Computed values

HSE06 gives IrCr2Cu3O6 [C2/m] a calculated band gap of 2.87 eV.

B3LYP gives cubic perovskite MnKF3 a calculated band gap of 5.17 eV.

Experimentally, Ga2CdS4 (I-4) has a band gap of 3.44 eV. AM05 gives defect chalcopyrite Ga2CdS4 [I-4] a calculated band gap of 2.24 eV.

HSE06 predicts that Fe2MnPdNi4 [P4/mmm] has a calculated band gap of 0.00 eV.

SCAN+rVV10 predicts that AlRuCrHf [F-43m] (↑↑↓↓ spin order) has a calculated band gap of 0.25 eV.

LDA gives Cu2ZnSnS2Se2 [Fmm2] a calculated band gap of 0.00 eV.

r2SCAN predicts that Ru2TiSr6O12 [C2/m] has a calculated band gap of 0.17 eV.

HSE06 gives ordered Sr0.5Ca0.5LaTe2 [P2/m] a calculated band gap of 0.00 eV.

r2SCAN+rVV10 gives NiIrMnV [Pmmm] (at the lattice parameters of VMnIrRh) (remark: doubtful) a calculated band gap of 0.00 eV.

HSE06 gives Pd3TeO6 [Ia-3] a calculated band gap of 0.58 eV.

HSE06 predicts that PtSrTeO6 [P312] has a calculated band gap of 4.07 eV.

r2SCAN gives Al2Co3Fe [P-3m1] a calculated band gap of 0.00 eV.

HSE12 predicts that a (001) film of Au3Ga2Al (about 10 Å thick ({001} on the underlying tetragonal axes), with Pt for the outermost Au) has a calculated band gap of 0.00 eV.

LDA gives Al5GaSb6 [P-4m2] a calculated band gap of 0.81 eV.

Experimentally, SnHgAg2S4 (orthorhombic) has a band gap of 1.38 eV (298 K). HSE06 predicts that SnHgAg2S4 [I-42m] has a calculated band gap of 0.95 eV.

r2SCAN gives YFeC2 [Amm2] a calculated band gap of 0.00 eV.